{"compound": "IrCu3Al8", "space_group": "C222", "system": "-3% biaxial strain in the (010) plane", "method": "r²SCAN", "lattice constant a [Å]": 4.714, "lattice constant b [Å]": 8.664, "lattice constant c [Å]": 8.349, "density [g/cm³]": 5.831, "mean distance to the nearest neighbour [Å]": 2.483, "shortest distance from Ir to its first shell of neighbours [Å]": 2.357}
{"compound": "C40 chromium disilicide", "experimental value": "a = 4.42 Å (γ hP9), density = 4910 kg/m³ (C40)", "method": "GGA-PBEsol", "lattice constant a [Å]": 4.367, "lattice constant c [Å]": 6.316, "density [g/cm³]": 5.166, "mean distance to the nearest neighbour [Å]": 2.453}
{"compound": "TiMoC", "space_group": "R3m", "method": "GGA-PBEsol", "lattice constant a [Å]": 3.020, "lattice constant c [Å]": 14.17, "density [g/cm³]": 6.938, "mean distance to the nearest neighbour [Å]": 2.089}
{"compound": "scandium tantalate", "space_group": "Cmc21", "system": "external pressure of 12 GPa", "method": "GGA-PBEsol", "lattice constant a [Å]": 3.692, "lattice constant b [Å]": 14.77, "lattice constant c [Å]": 5.031, "density [g/cm³]": 7.020, "mean distance to the nearest neighbour [Å]": 1.925, "shortest distance from O to its first shell of neighbours [Å]": 1.842}
{"compound": "NaCl-type yttrium antimonide", "system": "Si_Sb defect, 1 in every 16 substituted", "method": "GGA-PBEsol", "lattice constant a [Å]": 6.098, "mean distance from the doped site to its 6 nearest neighbours [Å]": 2.940, "change in volume per atom [%]": -1.074}
{"compound": "indium(I) iodide", "space_group": "Cmcm", "system": "external pressure of 2 GPa", "experimental value": "InI (Cmcm): a = 4.763, b = 12.781, c = 4.909 Å (diffraction, on the paper's own axes); InI (orthorhombic, Cmcm) at ambient pressure: density = 5.31 g/cm³ (298 K)", "method": "GGA-PBEsol", "lattice constant a [Å]": 4.640, "lattice constant b [Å]": 12.15, "lattice constant c [Å]": 4.555, "density [g/cm³]": 6.251, "mean distance to the nearest neighbour [Å]": 3.158, "shortest distance from I to its first shell of neighbours [Å]": 3.158}
{"compound": "LiF", "space_group": "Fm-3m", "experimental value": "a = 4.028 Å, density = 2.6 g/cm³ (single crystal, 293 K)", "method": "GGA-PBEsol", "lattice constant a [Å]": 4.003, "density [g/cm³]": 2.686, "mean distance to the nearest neighbour [Å]": 2.002, "shortest distance from F to its first shell of neighbours [Å]": 2.002, "longest distance from F to its first shell of neighbours [Å]": 2.002}
{"compound": "cubic boron phosphide", "experimental value": "a = 4.538 Å (zinc blende, single crystal, 100 K, single-crystal XRD), density = 2.97 g/cm³ (sphalerite, theoretical (X-ray) density)", "method": "GGA-PBEsol", "lattice constant a [Å]": 4.520, "density [g/cm³]": 3.005, "mean distance to the nearest neighbour [Å]": 1.957, "mean distance from B to its 4 nearest neighbours [Å]": 1.957}
{"compound": "ordered In0.5Sc0.5N", "space_group": "Cm", "system": "O_N defect (site 2 of 6), 1 in every 18 substituted", "method": "GGA-PBEsol", "lattice constant a [Å]": 12.51, "lattice constant b [Å]": 3.541, "lattice constant c [Å]": 8.240, "mean distance from the doped site to its 4 nearest neighbours [Å]": 2.190, "change in volume per atom [%]": 0.683}
{"compound": "BaSi6N8O", "space_group": "Imm2", "experimental value": "a = 8.063, b = 9.665, c = 4.831 Å (X-ray diffraction, on the paper's own axes)", "method": "r²SCAN", "lattice constant a [Å]": 8.118, "lattice constant b [Å]": 9.717, "lattice constant c [Å]": 4.839}
{"compound": "LiEuB3S6", "space_group": "Cc", "method": "PBE+U", "lattice constant a [Å]": 15.02, "lattice constant b [Å]": 8.743, "lattice constant c [Å]": 8.078, "β of the conventional cell [°]": 116.7}
{"compound": "IrO2", "space_group": "P42/mnm", "experimental value": "a = 4.5, c = 3.15 Å (C4 (rutile) type), density = 11.7 g/cm³", "method": "GGA-PBEsol", "lattice constant a [Å]": 4.485, "lattice constant c [Å]": 3.165, "density [g/cm³]": 11.70, "mean distance to the nearest neighbour [Å]": 1.959, "shortest distance from O to its first shell of neighbours [Å]": 1.959, "longest distance from O to its first shell of neighbours [Å]": 1.993}
{"compound": "AlB2-type hafnium diboride", "system": "external pressure of 10 GPa", "experimental value": "HfB2 (AlB2 type, P6/mmm) at ambient pressure: density = 11.2 g/cm³ (X-ray density); HfB2 (hexagonal, P6/mmm) at ambient pressure: a = 3.142, c = 3.476 Å", "method": "GGA-PBEsol", "lattice constant a [Å]": 3.093, "lattice constant c [Å]": 3.409, "density [g/cm³]": 11.76, "mean distance to the nearest neighbour [Å]": 2.014, "shortest distance from B to its first shell of neighbours [Å]": 1.786, "longest distance from B to its first shell of neighbours [Å]": 1.786}
{"compound": "ordered In0.5Ga0.5N", "space_group": "P-4m2", "system": "-1% (110) biaxial strain", "method": "GGA-PBEsol", "lattice constant a [Å]": 3.342, "lattice constant c [Å]": 4.738, "density [g/cm³]": 6.670, "mean distance to the nearest neighbour [Å]": 2.010, "shortest distance from Ga to its first shell of neighbours [Å]": 1.969, "longest distance from Ga to its first shell of neighbours [Å]": 1.969}
{"compound": "lanthanum aluminum germanide", "space_group": "I41md", "system": "external pressure of 1 GPa", "experimental value": "LaAlGe (tetragonal, ordered alpha-ThSi2 derivative, I41md) at ambient pressure: a = 4.339, c = 14.821 Å (single crystal, 300 K, powder XRD)", "method": "GGA-PBEsol", "lattice constant a [Å]": 4.289, "lattice constant c [Å]": 14.70, "density [g/cm³]": 5.860, "mean distance to the nearest neighbour [Å]": 2.717, "shortest distance from Al to its first shell of neighbours [Å]": 2.449, "longest distance from Al to its first shell of neighbours [Å]": 2.470}
{"compound": "calcium fluoride", "space_group": "Fm-3m", "system": "-1% (111) biaxial strain", "experimental value": "unstrained CaF2 (Fm-3m): a = 5.464 Å (298 K); unstrained CaF2 (fluorite, Fm-3m): density = 3.1 g/cm³ (specific gravity of mineral)", "method": "GGA-PBEsol", "lattice constant a [Å]": 5.409, "density [g/cm³]": 3.278, "mean distance to the nearest neighbour [Å]": 2.335, "shortest distance from Ca to its first shell of neighbours [Å]": 2.335, "longest distance from Ca to its first shell of neighbours [Å]": 2.365, "strain normal to the (111) plane [%]": 1.004}
{"compound": "NaCl-type scandium arsenide", "system": "external pressure of 15 GPa", "experimental value": "ScAs (NaCl type, Fm-3m) at ambient pressure: a = 5.487 Å", "method": "GGA-PBEsol", "lattice constant a [Å]": 5.193, "density [g/cm³]": 5.684, "mean distance to the nearest neighbour [Å]": 2.597, "shortest distance from As to its first shell of neighbours [Å]": 2.597, "longest distance from As to its first shell of neighbours [Å]": 2.597, "change in volume [%]": -11.87}
{"compound": "AlB2-type tantalum diboride", "space_group": "P6/mmm", "system": "external pressure of 8 GPa", "experimental value": "TaB2 (hexagonal, P6/mmm) at ambient pressure: a = 3.088, c = 3.226 Å, density = 12620 kg/m³", "method": "GGA-PBEsol", "lattice constant a [Å]": 3.063, "lattice constant c [Å]": 3.255, "density [g/cm³]": 12.72, "mean distance to the nearest neighbour [Å]": 1.980, "shortest distance from Ta to its first shell of neighbours [Å]": 2.403, "longest distance from Ta to its first shell of neighbours [Å]": 2.403}
{"compound": "Y-Ga compound YGa2", "space_group": "P6/mmm", "system": "+2.4% (0001) biaxial strain", "experimental value": "unstrained YGa2 (AlB2 type, P6/mmm): a = 4.217, c = 4.111 Å", "method": "GGA-PBEsol", "lattice constant a [Å]": 4.260, "lattice constant c [Å]": 3.812, "density [g/cm³]": 6.330, "mean distance to the nearest neighbour [Å]": 2.677, "shortest distance from Y to its first shell of neighbours [Å]": 3.112, "longest distance from Y to its first shell of neighbours [Å]": 3.112}
{"compound": "lithium zirconium nitride", "space_group": "P-3m1", "experimental value": "a = 3.282, c = 5.46 Å", "method": "GGA-PBEsol", "lattice constant a [Å]": 3.259, "lattice constant c [Å]": 5.418, "density [g/cm³]": 4.435, "mean distance to the nearest neighbour [Å]": 2.104, "shortest distance from N to its first shell of neighbours [Å]": 2.072, "longest distance from N to its first shell of neighbours [Å]": 2.235}
{"compound": "sodium zinc antimonide", "space_group": "P4/nmm", "system": "-1% (001) biaxial strain", "experimental value": "unstrained NaZnSb (P4/nmm): a = 4.44, c = 7.49 Å (diffraction)", "method": "GGA-PBEsol", "lattice constant a [Å]": 4.350, "lattice constant c [Å]": 7.456, "density [g/cm³]": 4.946, "mean distance to the nearest neighbour [Å]": 2.894, "shortest distance from Zn to its first shell of neighbours [Å]": 2.737, "longest distance from Zn to its first shell of neighbours [Å]": 2.737}
{"compound": "antifluorite Na2Se", "space_group": "Fm-3m", "system": "at 2 GPa", "experimental value": "Na2Se (Fm-3m) at ambient pressure: density = 2.625 g/cm³ (283 K); Na2Se (antifluorite, Fm-3m) at ambient pressure: a = 6.823 Å", "method": "GGA-PBEsol", "lattice constant a [Å]": 6.613, "density [g/cm³]": 2.870, "mean distance to the nearest neighbour [Å]": 2.863, "shortest distance from Se to its first shell of neighbours [Å]": 2.863, "longest distance from Se to its first shell of neighbours [Å]": 2.863, "change in volume [%]": -6.472}
{"compound": "perovskite FeO3Ti", "experimental value": "FeO3Ti (ilmenite, R-3): density = 4.7 g/cm³ (specific gravity)", "method": "GGA-PBEsol", "remark": "not the ground state", "lattice constant a [Å]": 5.197, "lattice constant b [Å]": 7.405, "lattice constant c [Å]": 5.101, "density [g/cm³]": 5.133, "mean distance to the nearest neighbour [Å]": 1.967, "shortest distance from Fe to another atom [Å]": 2.002}
{"compound": "Ta2Si", "space_group": "I4/mcm", "experimental value": "a = 6.157 Å (tetragonal), density = 13.54 g/cm³ (X-ray)", "method": "GGA-PBEsol", "lattice constant a [Å]": 6.137, "lattice constant c [Å]": 5.039, "density [g/cm³]": 13.65, "mean distance to the nearest neighbour [Å]": 2.586, "shortest distance from Ta to its first shell of neighbours [Å]": 2.620, "longest distance from Ta to its first shell of neighbours [Å]": 3.249}
{"compound": "Mo3NbS7Se", "space_group": "P3m1", "system": "-1% (0001) biaxial strain", "method": "PBE+D3(BJ)", "lattice constant a [Å]": 3.170, "lattice constant c [Å]": 24.21, "density [g/cm³]": 5.392, "mean distance to the nearest neighbour [Å]": 2.420, "shortest distance from Nb to its first shell of neighbours [Å]": 2.437, "longest distance from Nb to its first shell of neighbours [Å]": 2.439}
{"compound": "alpha-magnesium antimonide", "experimental value": "a = 4.562, c = 7.229 Å (trigonal, CaAl2Si2-type, 299.45 K, synchrotron powder XRD), density = 4.088 g/cm³ (298 K)", "method": "GGA-PBEsol", "lattice constant a [Å]": 4.555, "lattice constant c [Å]": 7.182, "density [g/cm³]": 4.071, "mean distance to the nearest neighbour [Å]": 2.877, "shortest distance from Mg to its first shell of neighbours [Å]": 2.825, "longest distance from Mg to its first shell of neighbours [Å]": 3.246}
{"compound": "La-Cu compound LaCu2", "space_group": "P6/mmm", "system": "external pressure of 5 GPa", "experimental value": "LaCu2 (P6/mmm) at ambient pressure: a = 4.346, c = 3.82 Å (300 K, powder X-ray diffraction)", "method": "GGA-PBEsol", "lattice constant a [Å]": 4.225, "lattice constant c [Å]": 3.610, "density [g/cm³]": 7.916, "mean distance to the nearest neighbour [Å]": 2.638, "shortest distance from Cu to its first shell of neighbours [Å]": 2.439, "longest distance from Cu to its first shell of neighbours [Å]": 2.439}
{"compound": "ordered Mg0.5Hg0.5S", "space_group": "P-4m2", "system": "ε_[001] = -1%, uniaxial", "method": "GGA-PBEsol", "lattice constant a [Å]": 4.129, "lattice constant c [Å]": 5.595, "density [g/cm³]": 5.032, "mean distance to the nearest neighbour [Å]": 2.470, "shortest distance from S to its first shell of neighbours [Å]": 2.446, "longest distance from S to its first shell of neighbours [Å]": 2.543}
{"compound": "gamma-CuBr", "space_group": "F-43m", "experimental value": "a = 5.679 Å (γ, zincblende, 293 K), density = 5.06 g/cm³ (sphalerite)", "method": "r²SCAN", "lattice constant a [Å]": 5.657, "density [g/cm³]": 5.264, "mean distance to the nearest neighbour [Å]": 2.449}
{"compound": "ordered MgS0.25Se0.25Te0.5", "space_group": "Pm", "system": "Bi_Se defect, 1 in every 4 substituted", "method": "GGA-PBE", "lattice constant a [Å]": 7.637, "lattice constant b [Å]": 4.402, "lattice constant c [Å]": 7.630, "mean distance from the doped site to its 4 nearest neighbours [Å]": 2.885, "change in volume per atom [%]": 1.973}
{"compound": "Ti", "space_group": "P6/mmm", "system": "at 12 GPa", "experimental value": "Ti (P6/mmm) at ambient pressure: a = 4.627, c = 2.83 Å (polycrystal, X-ray diffraction); Ti (phase not stated) at ambient pressure: density = 4.51 g/cm³ (one of several solid forms)", "method": "GGA-PBEsol", "lattice constant a [Å]": 4.372, "lattice constant c [Å]": 2.724, "density [g/cm³]": 5.288, "mean distance to the nearest neighbour [Å]": 2.591, "shortest distance from Ti to its first shell of neighbours [Å]": 2.524, "longest distance from Ti to its first shell of neighbours [Å]": 2.868}
{"compound": "purple plague (AuAl2)", "experimental value": "a = 6 Å (face-centred cubic), density = 7.71 g/cm³ (fcc, X-ray density from lattice constant)", "method": "GGA-PBEsol", "lattice constant a [Å]": 6.003, "density [g/cm³]": 7.704, "mean distance to the nearest neighbour [Å]": 2.599, "shortest distance from Al to its first shell of neighbours [Å]": 2.599, "longest distance from Al to its first shell of neighbours [Å]": 2.599}